Calculated properties

RuPtAgGa [F-43m], on the lattice of RuPtAgAl | r2SCAN | min. optical phonon freq. at Γ (imag. as negative): 131.4 cm⁻¹ | electron-phonon interaction constant lambda: 0.421 | mean free path le of conduction electrons at 300 K: 5.058 nm
rock-salt TiC [Fm-3m], +1.12% shear strain between [110] and [001] | MEAM (force field) | min. optical phonon freq. at Γ (imag. as negative): 691.4 cm⁻¹
AlMoNbTi [F-43m, No. 216] | SevenNet-0 (machine-learned potential) | min. optical phonon freq. at Γ (imag. as negative): 91.21 cm⁻¹
rock-salt BaS, biaxially strained by +0.8% in the (001) plane | PBE+D3(BJ) | min. optical phonon freq. at Γ (imag. as negative): 141.0 cm⁻¹
WTe2, atomically thin sheet, in-plane εxx = εyy = +1% | PBEsol | min. optical phonon freq. at Γ (imag. as negative): 121.4 cm⁻¹
CdMgS2 [P3m1, No. 156], -1.5% [0001] uniaxial strain | PBEsol | min. optical phonon freq. at Γ (imag. as negative): 59.46 cm⁻¹ | mean κ_lat (T = 300 K): 11.57 W m-1 K-1 | lattice thermal conductivity perpendicular to the c axis at 300 K: 12.89 W m-1 K-1 | c-axis component of the lattice thermal conductivity tensor at 300 K: 8.924 W m-1 K-1 | average κL at 300 K (isotopically pure): 11.96 W m-1 K-1
L11 CuPt [R-3m, No. 166] | EAM (force field) | min. optical phonon freq. at Γ (imag. as negative): 93.21 cm⁻¹
zinc-blende ZnS [F-43m, No. 216], biaxially strained by +1.2% in the (001) plane | SevenNet-0 (machine-learned potential) | min. optical phonon freq. at Γ (imag. as negative): 228.6 cm⁻¹
HfZr3N4 [P4/mmm] | PBEsol | min. optical phonon freq. at Γ (imag. as negative): 122.7 cm⁻¹ | ρab (phonon-limited, 300 K): 11.55 micro-ohm cm | c-axis ρe-ph at 300 K: 12.57 micro-ohm cm | electron-phonon interaction constant lambda: 0.688 | mean free path le of conduction electrons at 300 K: 5.973 nm
WMoS2Se2, sheet, +1.5% biaxial strain in its plane | GFN1-xTB (tight binding) | min. optical phonon freq. at Γ (imag. as negative): 95.30 cm⁻¹
Li2TiTeO6 [Pmm2] | CHGNet 0.3.0 (machine-learned potential) | min. optical phonon freq. at Γ (imag. as negative): 94.17 cm⁻¹
Ga3P2Sb [I-4m2] | PBEsol | min. optical phonon freq. at Γ (imag. as negative): 60.32 cm⁻¹ | mean κ_lat (T = 300 K): 20.36 W m-1 K-1 | lattice thermal conductivity perpendicular to the c axis at 300 K: 24.42 W m-1 K-1 | average κL at 300 K (isotopically pure): 21.04 W m-1 K-1
Al2RhCu [P4/mmm, No. 123] | PBEsol | min. optical phonon freq. at Γ (imag. as negative): 86.07 cm⁻¹ | ρab (phonon-limited, 300 K): 12.24 micro-ohm cm | c-axis ρe-ph at 300 K: 18.21 micro-ohm cm | electron-phonon interaction constant lambda: 0.508 | mean free path le of conduction electrons at 300 K: 8.862 nm
Cu2O [Pn-3m], +1.5% uniaxial strain along [001] | PBE+D3 | min. optical phonon freq. at Γ (imag. as negative): 53.65 cm⁻¹
AgCu2Sn [P-6m2] | PET-OMat-S (machine-learned potential) | min. optical phonon freq. at Γ (imag. as negative): 96.56 cm⁻¹
RuTaGe [P4/nmm, No. 129] | PET-MAD-S 1.6 (machine-learned potential) | min. optical phonon freq. at Γ (imag. as negative): 95.06 cm⁻¹
inverse Heusler Mn2CoAl [F-43m], +2.4% biaxial strain in the (001) plane | r2SCAN (remark: doubtful) | min. optical phonon freq. at Γ (imag. as negative): 165.0 cm⁻¹
ringwoodite (Mg2SiO4), at 5 GPa | PBEsol | min. optical phonon freq. at Γ (imag. as negative): 208.6 cm⁻¹ | mean κ_lat (T = 300 K): 40.43 W m-1 K-1 | average κL at 300 K (isotopically pure): 41.88 W m-1 K-1 [observed: Mg2SiO4 (forsterite, Pnma) at ambient pressure: thermal conductivity 3 W/(m K) (ceramic, approximate typical value)]
orthorhombic FeSe2, +1% [001] uniaxial strain | PBEsol | min. optical phonon freq. at Γ (imag. as negative): 149.9 cm⁻¹ | mean κ_lat (T = 300 K): 29.39 W m-1 K-1 | average κL at 300 K (isotopically pure): 34.86 W m-1 K-1 [observed: unstrained FeSe2 (Pnnm): thermal conductivity 7.96 W/(m K) (polycrystal, 99.7% dense, 300 K, less the electrons' part, laser flash)]
CsCl-type CuPd, biaxially strained by -1.2% in the (001) plane | SevenNet-0 (machine-learned potential) | min. optical phonon freq. at Γ (imag. as negative): 193.8 cm⁻¹
α-MoB2 [P6/mmm], at 4 GPa | PBEsol | min. optical phonon freq. at Γ (imag. as negative): 306.1 cm⁻¹
gamma AlTi | PBEsol | min. optical phonon freq. at Γ (imag. as negative): 271.6 cm⁻¹ | ρab (phonon-limited, 300 K): 16.65 micro-ohm cm | c-axis ρe-ph at 300 K: 30.89 micro-ohm cm | electron-phonon interaction constant lambda: 0.435 | mean free path le of conduction electrons at 300 K: 5.133 nm [observed: AlTi (phase not stated): resistivity 48.5 μΩ cm (fused sample)]
NaKTe [P4/nmm, No. 129] | PET-OMat-S (machine-learned potential) | min. optical phonon freq. at Γ (imag. as negative): 59.37 cm⁻¹ | mean κ_lat (T = 300 K): 1.105 W m-1 K-1 | lattice thermal conductivity perpendicular to the c axis at 300 K: 1.256 W m-1 K-1 | c-axis component of the lattice thermal conductivity tensor at 300 K: 0.804 W m-1 K-1 | average κL at 300 K (isotopically pure): 1.111 W m-1 K-1
1T-SnSSe | LDA | min. optical phonon freq. at Γ (imag. as negative): 152.8 cm⁻¹
Ti2HfC3 [P-3m1, No. 164] | PBEsol | min. optical phonon freq. at Γ (imag. as negative): 167.6 cm⁻¹ | ρab (phonon-limited, 300 K): 14.51 micro-ohm cm | c-axis ρe-ph at 300 K: 12.99 micro-ohm cm | electron-phonon interaction constant lambda: 0.206 | mean free path le of conduction electrons at 300 K: 20.26 nm
CdPb2STe2 [P-3m1, No. 164] | PET-OMAD-S (machine-learned potential) | min. optical phonon freq. at Γ (imag. as negative): 45.97 cm⁻¹
CuCaO2 [P4/mmm, No. 123] | PBEsol | min. optical phonon freq. at Γ (imag. as negative): 114.6 cm⁻¹ | ρab (phonon-limited, 300 K): 4.266 micro-ohm cm | c-axis ρe-ph at 300 K: 237.8 micro-ohm cm | electron-phonon interaction constant lambda: 0.110 | mean free path le of conduction electrons at 300 K: 30.65 nm
Al2InScN4 [R3m, No. 160] | PET-OMat-S (machine-learned potential) | min. optical phonon freq. at Γ (imag. as negative): 115.1 cm⁻¹ | mean κ_lat (T = 300 K): 7.149 W m-1 K-1 | lattice thermal conductivity perpendicular to the c axis at 300 K: 8.093 W m-1 K-1 | average κL at 300 K (isotopically pure): 7.153 W m-1 K-1
Ni8GeSi7 [R3, No. 146] | MACE-MPA-0 (machine-learned potential) | min. optical phonon freq. at Γ (imag. as negative): 125.6 cm⁻¹
Al2PAs [P3m1], -1% uniaxial strain along [0001] | PBEsol | min. optical phonon freq. at Γ (imag. as negative): 80.28 cm⁻¹ | average high-frequency dielectric constant: 8.943
Mg3NF3 [Pm-3m], +2.4% biaxial strain in the (111) plane, other dimensions held | PET-OMAD-S (machine-learned potential) | min. optical phonon freq. at Γ (imag. as negative): 184.2 cm⁻¹
epsilon-In2S3, under biaxial strain of +2.4% in the (0001) plane, other dimensions fixed | PBE | min. optical phonon freq. at Γ (imag. as negative): 56.52 cm⁻¹